1. SrNi₂TeO₆ [R3]: r²SCAN+U formation energy relative to the convex hull 107 meV per atom, ρ_calc 6.10 g cm⁻³, formation enthalpy with spin-orbit coupling -1.637 eV per atom
2. KNaAuBi [P2₁/m]: r²SCAN + spin-orbit coupling magnitude of the valence-band spin splitting 0.00 meV, valence-band spin-splitting constant 0.00 eV Å, conduction-band spin splitting 0.00 meV, linear spin-splitting coefficient of the conduction band 0.00 eV Å
3. TlAgTe₂ [I4̄m2]: HSE06 cell volume per atom 29.0 Å3/atom; vs measured: volume = 29.23 Å³/atom (diffraction)
4. Cr₂FeIr₈ [C2/m]: r²SCAN modulus of the Cr atomic spin moment with SO coupling 2.40 μ_B, modulus of the Fe atomic spin moment with SO coupling 3.14 μ_B
5. SrAuZn₂Sn [I4mm]: r²SCAN cell volume per atom 22.6 Å3/atom
6. Sr5SeS4 [I4/mmm]: r²SCAN ρ_calc 3.79 g cm⁻³, energy above the lowest-energy combination of other phases 7 meV per atom, cohesive energy (E_coh) 4.77 eV per atom
7. DyP₅ [P2₁/m]: r²SCAN highest phonon frequency ω_max 507 1/cm, average phonon frequency 270 1/cm, Debye temperature ΘD based on the mean phonon frequency ⟨ω⟩ 519 K, widest gap in the phonon density of states 87 1/cm, vibrational zero-point energy 50.3 meV per atom, specific heat at constant volume at 298 K 0.400 kJ/(kg K)
8. CaZr₂IrO₈ [Cmmm]: r²SCAN EFG Vzz (Ca) 4.95 ×10²¹ V/m², quadrupole asymmetry parameter for calcium 0.98, absolute value of the nuclear quadrupole coupling constant of calcium 4.89 MHz, highest nuclear quadrupole resonance frequency of calcium 0.938 MHz, EFG Vzz (Zr) 6.20 ×10²¹ V/m², quadrupole asymmetry parameter for zirconium 0.47
9. chalcopyrite silver gallium telluride, uniaxial [110] strain of -0.5%: PBEsol ΔE vs. the undeformed cell 0.134 meV per atom, uniaxial tensile stress (negative in compression) -0.258 GPa
10. L12 CuAu₃ (110)/cubic GaN (110): r²SCAN+rVV10 shortest interatomic distance across the interface 1.88 angstrom, interface dipole barrier -0.21 eV
11. Ba₂Ir₄Sn₅ [Cmcm]: r²SCAN mean Bader charge on barium atoms 1.28 e, mean Bader charge on iridium atoms -1.14 e, mean Bader charge on tin atoms 0.40 e
12. Sr2CoReO6 [R-3]: r²SCAN+U EFG Vzz (O) 3.75 ×10²¹ V/m², quadrupole asymmetry parameter for oxygen 0.30, absolute value of the nuclear quadrupole coupling constant of oxygen 2.32 MHz, highest nuclear quadrupole resonance frequency of oxygen 0.685 MHz
13. HfMn₆Si₆ [P6/mmm]: r²SCAN (remark: metallic, and in good metals electrons carry most of the heat) Pugh's ratio B/G 1.33, P-wave velocity VP 7.27 km s⁻¹, speed of sound (transverse waves) 4.46 km s⁻¹, Debye sound velocity vD 4.92 km s⁻¹, Debye temperature 625 K, minimum phonon thermal conductivity 1.6 W m⁻¹ K⁻¹
14. α-Bi2O2(SeO3) [Aem2]: HSEsol (remark: of the electrons alone, at long wavelengths) n 2.11, refractive index anisotropy (Δn) 0.116
15. Zr₂TiN₃ [Immm]: r²SCAN+rVV10 formation energy -1.97 eV per atom
16. CsTl₃Cl₆ [P2₁/c]: r²SCAN+rVV10 mean Bader charge on cesium atoms 0.87 e, mean Bader charge on thallium atoms 0.97 e, mean Bader charge on chlorine atoms -0.63 e
17. MnCoSb [P4/nmm]: r²SCAN + spin-orbit coupling spin magnetization 1.18 T; vs measured: MnCoSb (Fm-3m): saturation moment per atom = 1.333 μB (magnetization)
18. monoclinic aluminum niobate, N_{O}, 4i Wyckoff site with reduced coordinates (0.27, 0, 0.17): HSE06 transition level ε(3+/2+) measured from the VBM 0.40 eV, transition level ε(3+/2+) measured down from the CBM 4.27 eV, transition level ε(2+/+) measured from the VBM 1.32 eV, transition level ε(2+/+) measured down from the CBM 3.35 eV, transition level ε(+/-) measured from the VBM 1.85 eV, transition level ε(+/-) measured down from the CBM 2.83 eV
19. AlSb₂S₄Br [C2/m]: HSE06 calculated E_gap 1.95 eV
20. TbSeI [Pmmn]: r²SCAN+rVV10 (remark: 4f levels left out) formation energy relative to the convex hull 0.0 meV per atom, ρ_calc 5.73 g cm⁻³, formation enthalpy with spin-orbit coupling -1.935 eV per atom
21. Bi₃MnO₇ [Pm]: r²SCAN+U modulus of rigidity (G) 49 GPa, tensile modulus 126 GPa
22. Cs2KLuCl6 [Fm-3m]: r²SCAN+rVV10 cesium 5p occupation number per atom 6.0, occupied Cs 5p band centre relative to the VBM -6.01 eV, potassium 3p occupation number per atom 6.0, occupied K 3p band centre relative to the VBM -10.68 eV, lutetium 5d occupation number per atom 1.8, lutetium 4f occupation number per atom 14
23. MgAu₃Al₂ [P4/mmm]: r²SCAN average QTAIM atomic volume of Mg 5.7 Å^3, average QTAIM atomic volume of Au 26.5 Å^3, average QTAIM atomic volume of Al 7.1 Å^3
24. Fe₃Pd₅ [Cmmm]: EAM (force field) incompressibility 188 GPa
25. CaPdPt₂ [R3̄m]: r²SCAN interband imaginary permittivity ε″ at 3 eV 9.5, interband imaginary permittivity ε″ at 5 eV 5.0
26. huntite-type erbium iron borate [R32]: r²SCAN+U (remark: 4f levels left out) formation energy relative to the convex hull 23 meV per atom, ρ_calc 4.77 g cm⁻³, total magnetic moment μ_tot excluding 4f electrons 0.00 μB per formula unit
27. BaAl₂Ge₂ [I4/mmm]: r²SCAN interband imaginary permittivity ε″ at 0.5 eV 12, interband imaginary permittivity ε″ at 0.75 eV 5.9, interband imaginary permittivity ε″ at 1 eV 5.2, interband imaginary permittivity ε″ at 1.25 eV 5.6, interband imaginary permittivity ε″ at 1.5 eV 5.3, interband imaginary permittivity ε″ at 2 eV 7.5
28. Cu5ZnAl [Cmcm]: r²SCAN shortest Cu–Zn bond length 2.37 angstrom, shortest Cu–Al bond length 2.44 angstrom
29. Ba₂Nb₁₅O₃₂ [R3̄]: HSE06 maximum hole effective mass over all directions 1.7 m_e, hole DOS mass mdh 0.59 m_e, Nv at 300 K 1.1e+19 per cm³
30. Ta₂PtPd [Cmmm], (001) in-plane biaxial strain of +1.5%: r²SCAN minimum optical phonon frequency ω_min at the Γ point (imaginary modes negative) 57.64 1/cm
31. TaMn₂Pd₉ [P4/mmm]: r²SCAN modulus of rigidity (G) 69 GPa, tensile modulus 183 GPa
32. rhombohedral PdCoO₂ (011̄2)/hexagonal ZnO (101̄0): r²SCAN+rVV10 shortest interatomic distance across the interface 1.96 angstrom, interface dipole barrier -0.06 eV